[r²SCAN] Sm₄N₂Se₃ in C2/m: atomic volume = 24.6 Å³/atom
[r²SCAN] BaOsO3 in Pm-3m: atomic volume = 13.1 Å³/atom
[PBE] CaC2-type barium peroxide: atomic volume = 17.2 Å³/atom [measured: volume = 16.52 Å³/atom (diffraction)]
[r²SCAN] HgZr₂N₂Se₂ in P3̄m1: atomic volume = 19.2 Å³/atom